BeSe (space group #164) by r2SCAN+D3(BJ) (remark: without LO-TO splitting) => maximum zone-center phonon frequency (no LO-TO splitting) 515 cm⁻¹ [lab value: BeSe (F-43m): highest zone-centre phonon 501 cm⁻¹ (film, Raman scattering)]